α-Mo2HfO8, F-on-O substitution, 12i site at (0.05, 0.36, 0.8), under the growth conditions most favorable for the defect by r2SCAN+rVV10 with HSE06 band edges (remark: further charges may be stable) -> formation energy for EF in the middle of the band gap -0.18 eV
rhombohedral Sn3MgSe4 [R-3m] by r2SCAN+rVV10 -> N(EF) 0.014 per eV per atom
rock-salt HgSe by mBEEF -> volume 23.6 A^3/atom; vs expt.: HgSe (F-43m): volume 28.15 Å³/atom (diffraction)
8H-ZnS, P-on-S substitution, 2b site (1/3, 2/3, 0.22), under the growth conditions most favorable for the defect by r2SCAN with HSE06 band edges -> formation energy for EF in the middle of the band gap 0.61 eV
rhombohedral Al4Ir2RhLa [R-3m] by r2SCAN meta-GGA -> L* value 76, colour parameter a* -2, CIELAB b* 0.00, CIELAB chroma C* 2
trigonal ScCu2YO4 [P-3m1], mobile electrons by HSE06 with spin–orbit coupling -> largest ratio of power factor to scattering time at 300 K 12 ×10¹⁰ W/(m K² s), largest ratio of power factor to scattering time at 600 K 26 ×10¹⁰ W/(m K² s), largest ratio of power factor to scattering time at 900 K 37 ×10¹⁰ W/(m K² s)
orthorhombic Ga2Au2Ca5 [Cmce] by r2SCAN meta-GGA -> ρλ along the worst axis 29.6 ×10⁻¹⁶ Ω m²
CsInMo2O8 [P-3m1] by r2SCAN meta-GGA (remark: has imaginary modes; without LO-TO splitting) -> highest phonon wavenumber at q = 0 (without LO–TO splitting) 984 1/cm